DFT results

When a (11-20)-oriented surface of cubic SnTe (d_slab = 13.3 Å) is calculated with DFT (r2SCAN), the computed minimum direct band gap is 0.504 eV. In the lab, bulk SnTe (Fm-3m) shows a band gap of 0.2 eV.